DFT results

cassiterite (SnO2), Ru-on-Sn substitution (Ru_{Sn}) / DFT-HSE06 (remark: further charges may be stable) / PL band width W(300 K) for electron capture by the +1 state: 0.56 eV
Ca3Al2O6 (#139) / DFT-r2SCAN / net spin moment: 0.00 μB/atom
Mn3As2O8 (#2) / DFT-PBEsol (remark: not the ground state) / V/N: 12.8 Å³/atom [measured: Mn3As2O8 (P21/c): volume 13.09 Å³/atom (296 K, diffraction)]
CrP2F (Cmcm) / DFT-r2SCAN / mean Cr Bader volume: 12.6 Å³ / mean P Bader volume: 18.9 Å³ / mean F Bader volume: 12.7 Å³
BaSiO3 (P212121), K on Ba's site / r²SCAN with HSE06 band edges (remark: further charges may be stable) / zero-phonon line for electron capture in charge state 0: 4.93 eV / Franck–Condon shift for electron capture at charge 0: 1.40 eV / mean energy of the phonons coupled to electron capture by a center of charge 0: 63 meV / lower bound to the Huang-Rhys S factor for electron capture at a centre in charge state 0: 22.2 / classical ΔEb for nonradiative electron capture at charge 0: 2.22 eV / PL band maximum ħω_max for radiative capture of a CBM electron in charge state 0: 3.53 eV
SrHfO3 (#167), n-type conduction / HSE06 with spin–orbit coupling / maximum S²σ/τ at room temperature for abs(S) ≥ 100 μV/K: 6.8 ×10¹⁰ W/(m K² s) / maximum S²σ/τ at 600 K for abs(S) ≥ 100 μV/K: 30 ×10¹⁰ W/(m K² s)
TlCu(BF4)2 (R-3) / DFT-r2SCAN / formation enthalpy: -2.60 eV/atom
TaTi5Co2 (#115) / PET-OMat-S (machine-learned potential) / V/N: 15.1 Å³/atom